- CaCl2-type CaBr2 in Pnnm: r2SCAN+D4 volume 32.5 Å³/atom; vs experiment: volume = 32.74 Å³/atom (diffraction)
- Ba1 I1 N1 Sr1 in R$\bar{3}$m, absolute temperature 300 K: r2SCAN+rVV10 lattice thermal conductivity (a) 2.4 W/(m K), lattice thermal conductivity (b) 2.4 W/(m K), lattice thermal conductivity (c) 1.8 W/(m K)
- Nd1 Rb1 Se2 in R$\bar{3}$m, hole-type charge carriers: HSE Seebeck coefficient at 300 K (doping 1e+18 per cm³) 540 μV/K, Seebeck coefficient at 300 K (doping 1e+19 per cm³) 344 μV/K, Seebeck coefficient at 300 K (doping 1e+20 per cm³) 162 μV/K, Seebeck coefficient at 300 K (doping 1e+21 per cm³) 36 μV/K
- Al1 Cu1 S1 Se1 in I2$_1$2$_1$2$_1$, substitutional F on the Se site: r2SCAN with HSE06 band edges zero phonon line (hole capture at charge -1) 1.50 eV, relaxation energy (hole capture at charge -1) 0.30 eV, mean phonon energy (hole capture at charge -1) 31 meV, classical barrier to nonradiative capture (hole capture at charge -1) 1.20 eV, emission peak if radiative (hole capture at charge -1) 1.20 eV, emission width at 300 K (hole capture at charge -1) 0.31 eV
- CaIrMnSi2 in I-4m2: PET-OMat-S (machine-learned potential) lowest optical phonon at the zone centre (negative if imaginary) 153.1 cm⁻¹
- Be4 Co2 Ni3 Si2(100) slab in Immm: r²SCAN surface energy 2.25 J/m2
- Co1 Te5 Y6 in C2/m: HSE sizes of the largest moments within atomic spheres (Co) 1.50 μB, sizes of the largest moments within atomic spheres (Y) 0.12 μB
- barium titanium trisulfide in Pnma: r²SCAN energy above hull 54 meV/atom, cohesive energy 5.01 eV/atom, density 4.17 g/cm³
- ferberite (ferrous tungstate) in P2/c: r2SCAN+U calculated least direct gap 1.85 eV
- Br1 Cs2 I3 Pd1 in Amm2: r2SCAN+rVV10 distance to the next valence band 0.08 eV
- Ba8 Ga2 Mg2 O30 Os1 Sr2 Ta2 W3 in Immm: r2SCAN+U (remark: without LO-TO splitting) highest zone-center phonon frequency 821 cm-1
- P7 Ta12 in P$\bar{6}$: r²SCAN shear modulus 116 GPa, Young's modulus 298 GPa, Poisson ratio 0.29, density 13.5 g/cm³, hydrostatic bulk modulus 232 GPa, universal anisotropy index 0.23
- Bi2F7 in P21/m: r2SCAN+rVV10 electron mass within layers 4.4 m_e, electron density of states mass 4.9 m_e, effective density of conduction states at 300 K 2.7e+20 per cm³, distance to the next conduction band 0.00 eV, hole mass 1.7 m_e, hole mass within layers 1.2 m_e
- Cs2 Te2(110) slab in Pbam, outermost layer Cs, subsurface Te, from the bulk band edges: HSE surface ionization energy 2.70 eV
- As1 Sc8 Se3 Te4 in R$\bar{3}$m: r²SCAN interband ε2 (3 eV) 5.4, interband ε2 (5 eV) 8.3
- Ca1 Fe1 O1 S1 in P6$_3$mc: r²SCAN shear modulus 32.2 GPa, Young's modulus 84.8 GPa, Poisson ratio 0.32, density 3.51 g/cm³, hydrostatic bulk modulus 76.9 GPa, universal anisotropy index 0.10